Calculated properties

Ca2MnSbO6 [P-1, triclinic] by r2SCAN+U shifted to the HSE06 gap -> calculated E_onset − E_g 0.42 eV, threshold energy for direct absorption of 10 per micrometer 3.07 eV, absorption coefficient at 589 nm from direct transitions 0.00 per μm, ideal PCE at 0.5 μm absorber thickness (direct transitions only) 5.7 %
NaU3O5S3 [P-62m] by DFT-r2SCAN -> volume per atom 17.6 Å³/atom
Li3UN3 [Pm-3m, cubic] by DFT-HSE06 -> E_form -1.12 eV/atom
indium gallium zinc oxide [R3m, rhombohedral], substitutional Ag impurity at the Zn site, at the chemical potential limit most favorable to the defect by r2SCAN with HSE06 band edges -> defect formation energy of the 0 charge state for E_F at the valence band edge 1.87 eV, defect formation energy of the -1 charge state for E_F at the valence band edge 4.25 eV
SrAg2SiS4 [I-42m, tetragonal] by TASK -> calculated direct–fundamental bandgap difference (TASK) 0.54 eV
CuAu2F8 [P21/c, monoclinic], T/K = 300 by DFT-r2SCAN -> lattice heat conductivity 1.8 W/(m K), κ_L (isotopically pure) 1.8 W/(m K), lattice thermal conductivity of a polycrystal with 100 nm grains 1.6 W/(m K), lattice component of thermal diffusivity 0.73 mm²/s, isochoric volumetric heat capacity 2.52 MJ/(m³ K), heat-capacity-weighted relative anharmonic linewidth (% of phonon frequency) 3.7
Fe3Ir [P4/mmm, tetragonal], +3.6% biaxial strain parallel to (001), zero out-of-plane strain by WC -> DOS near E_F (about ±0.2 eV) 0.702 states/eV per atom, spin polarisation in the vicinity of the Fermi level -13.38 %, max. atomic spin moment m_s 2.791 Bohr magnetons
BaNiAuP (1 0 1) [P4/nmm, tetragonal], 7.3-Å-thick slab by DFT-HSE06 -> calculated electronic band gap 0.00 eV
CaGeF6 [R-3, rhombohedral], free holes by r2SCAN+SOC (remark: The holes are so heavy that they may hop rather than move in bands, which the calculation assumes) -> S (900 K, doping 1e+18 cm⁻³) 976 μV K⁻¹, S (900 K, doping 1e+19 cm⁻³) 778 μV K⁻¹, S (900 K, doping 1e+20 cm⁻³) 580 μV K⁻¹, S (900 K, doping 1e+21 cm⁻³) 381 μV K⁻¹
Sr2Cu4AlSi3 [P-4m2] by DFT-r2SCAN -> d_NN(Cu–Si) 2.42 angstrom, d_NN(Cu–Al) 2.48 angstrom, d_NN(Sr–Si) 3.17 angstrom
Li2C6H4O8S2·2H2O [P-1, triclinic], hole trapped by its own lattice distortion by r2SCAN+rVV10 -> E_ST 0.73 eV, hopping energy barrier E_hop 0.31 eV
rutile SnO2 [P42/mnm], -2.4% biaxial strain in the (100) plane by DFT-r2SCAN -> E_strain 12.65 meV per atom, half-trace of the in-plane stress tensor (compression negative) -6.963 GPa
YMgNi2Ga2 [P-3m1, trigonal] by DFT-r2SCAN -> CIELAB lightness L* 79, colour parameter a* 4, b* value 10, C* 11
Pb2Lu2O5 [P4/mmm, tetragonal] by DFT-r2SCAN -> conduction-band effective mass 0.28 m₀
Ba2Ni9B6 [R-3c] by DFT-r2SCAN -> CIELAB lightness L* 75, colour parameter a* 0.00, b* value 4, C* 4
panichiite (ammonium hexachlorostannate) by r2SCAN+rVV10 -> E_hull 15 meV per atom, cohesive energy 3.21 eV/atom, D_calc 2.40 g/cc, ΔH_f (incl. SOC) -0.883 eV/atom; vs lab value: density = 2.4 g/cm³ (cubic, single crystal, 292 K), formation enthalpy = -1237 kJ/mol, or -0.7542 eV/atom (single crystal, 298 K)
ordered La3AsSe1.5S0.5 [C2/m, monoclinic] by r2SCAN+rVV10 -> E_form -2.19 eV/atom
Sr9Cu2Zn4O14 [C2/m, monoclinic] by DFT-HSE06 -> calculated electronic band gap 3.60 eV
Fe4O2(O3)(AsO4)3(O2)2 [Cmm2, orthorhombic] by r2SCAN+U shifted to the HSE06 gap -> static refractive index n(0) 1.62, high-frequency dielectric constant 2.61, RI at 589 nm 1.66, long-wavelength birefringence 0.121, Δn at 589 nm 0.155, Abbe number 16
Li2ZrF6 [P-31m] by vdW-DF3-opt2 -> volume per atom 11.1 Å³/atom; vs lab value: volume = 11.12 Å³/atom (diffraction)
Ta2MnPd8 [C2/m] by DFT-r2SCAN -> number of electrons in occupied 5d states per Ta atom 3.7, band center ε_5d − E_F of occupied Ta states -3.32 eV, number of electrons in occupied 3d states per Mn atom 5.4, band center ε_3d − E_F of occupied Mn states -3.24 eV, number of electrons in occupied 4d states per Pd atom 9.2, band center ε_4d − E_F of occupied Pd states -3.37 eV
C16H16N2O2S2 [C2/c, monoclinic] by r2SCAN+rVV10 -> electron effective mass m_n* (density of states) 7.3 m₀, effective density of states in the conduction band at room temperature 4.9e+20 per cm³, energy separation to the next conduction band 0.00 eV, hole mass 12 m₀, valence band DOS mass 16 m₀, N_v at room temperature 1.6e+21 per cm³
ordered Ga0.2Al0.8P [I-4, tetragonal], -0.8% isotropic strain within the (001) plane by DFT-HSE06 -> calculated electronic band gap 2.23 eV
Na3InSb2 [P21/c, monoclinic] by r2SCAN+rVV10 -> mean atoms-in-molecules (AIM) charge on Na 0.82 e, mean atoms-in-molecules (AIM) charge on In 0.35 e, mean atoms-in-molecules (AIM) charge on Sb -1.40 e
MnCu4Sn [F-43m] by DFT-r2SCAN -> number of electrons in occupied 5p states per Sn atom 3.5, band center ε_5p − E_F of occupied Sn states -3.82 eV
R-3m Ba3P2O8(01-15) on Cm AlGa3N4(010) [wurtzite (11-20)] by r2SCAN+rVV10 with HSE06 band edges -> valence-band edge of Ba3P2O8 above that of AlGa3N4 -2.06 eV, conduction-band edge of Ba3P2O8 above that of AlGa3N4 1.27 eV
C7H5Cl2NO [Cc, monoclinic] by r2SCAN+rVV10 shifted to the HSE06 gap -> static refractive index n(0) 1.80, high-frequency dielectric constant 3.23, RI at 589 nm 1.85, long-wavelength birefringence 0.447, Δn at 589 nm 0.495, Abbe number 21
YScO2Se [P21/m, monoclinic], missing Se atom by r2SCAN with HSE06 band edges (remark: further charges may be stable) -> PL FWHM (300 K, electron capture, initial charge +2) 0.45 eV
Sr2ZrRh4Sb3 [P-4m2, tetragonal] by DFT-r2SCAN -> calculated band gap including spin-orbit coupling 0.00 eV
A15 Zr3Au by DFT-r2SCAN -> g(E_F) 0.92 per eV per atom
TiNbF6 [I4/mmm] by r2SCAN+U -> electron effective mass m_n* (density of states) 13 m₀, effective density of states in the conduction band at room temperature 1.1e+21 per cm³, energy of the next same-spin conduction band above the lowest conduction band 0.00 eV, energy separation to the opposite-spin conduction band minimum 0.59 eV, hole mass 5.3 m₀, valence band DOS mass 13 m₀
Be4H7Br [Pmn21, orthorhombic] by DFT-r2SCAN -> number of electrons in occupied 1s states per H atom 1.1, band center ε_1s − E_VBM of occupied H states -2.79 eV, number of electrons in occupied 4p states per Br atom 5.2, band center ε_4p − E_VBM of occupied Br states -1.35 eV